Calculated properties

Task: estimate the PBE0 result for C on N's site next to P on Si's site in beta-Si3N4 in P63/m.
Answer: binding energy (positive if they attract) (C_N(+1) + P_Si(+1) → C_N–P_Si(+2)) -0.29 eV, binding energy (positive if they attract) (C_N(0) + P_Si(+1) → C_N–P_Si(+1)) 0.48 eV, binding energy (positive if they attract) (C_N(-1) + P_Si(+1) → C_N–P_Si(0)) 1.52 eV and binding energy (positive if they attract) (C_N(-1) + P_Si(-1) → C_N–P_Si(-2)) -0.07 eV

Q: What does r2SCAN+rVV10 give for C4H16N2O10 in P-1?
A: The formation energy is -0.61 eV per atom.

Task: estimate the revTPSS result for BaRu2O6 in P-31m.
Answer: density of states within about 0.2 eV of the Fermi level 0.596 states/eV per atom

Task: estimate the r2SCAN+rVV10 result for NpTlSe2Cl in P2_1/m.
Answer: hole mass (along b) 1.5 m_e and hole mass (along c) 1.8 m_e

Q: What does HISS give for Ta2Si3C4Ge in R3m (at 6 GPa)?
A: The volume is 13.0 Å³ per atom.

Q: What does DFT-r2SCAN give for Ir4La2GeP3 in P-4m2?
A: The plasma frequency is 3.48 eV, the rms Fermi velocity is 3.81 ×10⁵ m/s, the resistivity times mean free path is 17.3 ×10⁻¹⁶ Ω m², the lowest plasma frequency is 2.14 eV, the highest plasma frequency is 3.98 eV and the resistivity times mean free path along best axis is 13.6 ×10⁻¹⁶ Ω m².

Q: What does PET-MAD-S 1.6+D3(BJ) (machine-learned potential) give for cadmium mercury zinc telluride (CdHg2ZnTe4) in P-4m2?
A: The bulk modulus is 43 GPa.

Q: What does DFT-PBEsol give for delafossite CuYO2 in R-3m (+1% uniaxial strain along [11-20])?
A: The theoretical smallest direct gap is 2.633 eV.

Q: What does DFT-r2SCAN give for Hf4AlAs in I422?
A: The field gradient Vzz (Hf) is -15.2 ×10²¹ V/m², the field gradient's asymmetry (Hf) is 0.78, the quadrupole coupling size (Hf) is 1237 MHz, the highest NQR line (Hf) is 248 MHz, the field gradient Vzz (Al) is 4.64 ×10²¹ V/m² and the field gradient's asymmetry (Al) is 0.00.

Q: What does DFT-PBEsol give for VCr2Pt8 intermetallic in Immm?
A: The density of states within about 0.4 eV of the Fermi level is 0.836 states/eV per atom, the spin polarisation near the Fermi level is 29.58 %, the shear modulus (Hill average) is 97.37 GPa, the Young's modulus (Hill average) is 254.6 GPa, the largest spin moment on one atom is 2.289 μB and the Poisson's ratio (Hill average) is 0.307.

Task: estimate the DFT-r2SCAN result for niobium vanadium antimonide (NbVSb4) in Cm.
Answer: mean Bader charge (Nb) 0.91 e, mean Bader charge (V) 0.90 e and mean Bader charge (Sb) -0.45 e

Q: What does DD-r2SCANH give for C10H6O2 in P-1?
A: The theoretical smallest direct gap is 4.982 eV.

Task: estimate the r2SCAN with HSE06 band edges result for a Mo3Ag gate on SiO2 (remark: a learned potential made the glass; doubtful).
Answer: hole barrier 5.27 eV

Q: What does DFT-r2SCAN give for LaScMg4 intermetallic in F-43m?
A: The nearest neighbours (Mg–Mg) is 3.00 Å, the nearest neighbours (Sc–Mg) is 3.53 Å and the nearest neighbours (La–Mg) is 3.54 Å.

Q: What does DFT-HSE06 give for Hg2Cs3Cl2F5 in I4/mmm?
A: The theoretical least direct gap is 4.03 eV, the theoretical band gap with spin-orbit coupling is 2.95 eV and the theoretical least direct gap with spin-orbit coupling is 3.94 eV.

Task: estimate the r2SCAN+rVV10 result for La4Cu3Bi8 intermetallic in P-4m2.
Answer: wavelength (dip in reflectance) 680 nm and reflectance (dip in reflectance) 44 %

Task: estimate the PBEsol+D3 result for barium indate in I-42m.
Answer: electron effective mass 0.33 electron masses

Q: What does r2SCAN+rVV10 shifted to the HSE06 gap give for C7H5FO3 in P2_1/c?
A: The refractive index at long wavelengths is 1.79, the electronic permittivity is 3.20, the refractive index at 589 nm is 1.85, the birefringence at long wavelengths is 0.287, the birefringence at 589 nm is 0.317 and the Abbe number is 17.

Q: What does DFT-r2SCAN give for Sc3Ni8Au intermetallic in R3m (remark: the magnetic order is undecided)?
A: The largest atomic moment is 0.15 μB, the magnetisation is 0.05 T, the size of the spin polarisation at Fermi level is 15 % and the lead of parallel spins over the best other order is 0.0 meV per magnetic atom.

Task: estimate the DFT-r2SCAN result for cesium silver palladium oxide (Cs2AgPdO4) in Amm2.
Answer: electron density of states mass 9.1 m_e, effective density of conduction states at 300 K 6.9e+20 per cm³, distance to the next conduction band of its spin 0.01 eV, distance to the conduction bottom of the other spin 0.70 eV, hole mass 4.3 m_e and hole density of states mass 3.5 m_e

Task: estimate the DFT-r2SCAN result for Mg2TiSn intermetallic in P4/mmm.
Answer: states at the Fermi level per eV per atom of its element (Ti 3d) 0.67, states at the Fermi level per eV per atom of its element (Sn 5s) 0.007 and states at the Fermi level per eV per atom of its element (Sn 5p) 0.25

Q: What does N12 give for Ti2Ta3V3 intermetallic in Immm (at 10 GPa)?
A: The density of states within about 0.2 eV of the Fermi level is 1.574 states/eV per atom.

Task: estimate the DFT-r2SCAN result for Fe2Ni9Al in P4/mmm.
Answer: colour CIELAB (L*) 86, colour CIELAB (a*) -1, colour CIELAB (b*) 4 and colour CIELAB (C*) 4

Task: estimate the DFT (LDA) result for B3 zinc(II) oxide (remark: without LO-TO splitting).
Answer: highest zone-center phonon 403 cm⁻¹
In the lab, ZnO (P63mc) shows a highest zone-centre phonon of 552 cm⁻¹ (the silent B1 mode, at 10 K, by inelastic neutron scattering, on a single crystal).

Task: estimate the DFT-r2SCAN result for LuMg2 intermetallic in P4/nmm.
Answer: shear modulus 31 GPa and Young's modulus 76 GPa

Task: estimate the G0W0+BSE result for potassium lithium fluoride (KLi2F3) in Immm.
Answer: binding energy of the lowest direct exciton 1.754 eV, energy of the lowest bright exciton 10.11 eV and refractive index at 589 nm with excitons 1.409

Q: What does r2SCAN with HSE06 band edges give for a native barium interstitial (Ba_{i}) in barium metaniobate in Pbam (remark: further charges may be stable)?
A: The unpaired electrons (charge +2) is 0.00 and the unpaired electrons (charge +1) is 1.

Task: estimate the DFT-r2SCAN result for a neutral yttrium-site vacancy (V_{Y}) in YPt4In4 intermetallic in P6_3/mmc (Y-rich).
Answer: unrelaxed formation energy 5.23 eV

Q: What does DFT-r2SCAN give for calcium platinum phosphide (CaPt4P6) in C2/c?
A: The nearest neighbours (P–P) is 2.18 Å, the nearest neighbours (Pt–P) is 2.35 Å and the nearest neighbours (Ca–Pt) is 2.80 Å.

Q: What does DFT-r2SCAN give for sodium lutetium bromide (Na3LuBr6) in R3 (remark: doubtful)?
A: The electron effective mass is 0.34 electron masses.

Q: What does HSE06 + SOC give for mobile electrons in copper hafnium telluride (Cu4HfTe4) in I-42m?
A: The Seebeck coefficient at 300 K (doping 1e+18 per cm³) is -571 μV/K, the Seebeck coefficient at 300 K (doping 1e+19 per cm³) is -373 μV/K, the Seebeck coefficient at 300 K (doping 1e+20 per cm³) is -187 μV/K and the Seebeck coefficient at 300 K (doping 1e+21 per cm³) is -51 μV/K.

Task: estimate the r2SCAN+U result for calcium chromium fluoride (CaCrF4) in I4/mcm.
Answer: rms displacement along one axis at 0 K (Ca) 0.047 Å, rms displacement along one axis at 0 K (Cr) 0.045 Å and rms displacement along one axis at 0 K (F) 0.064 Å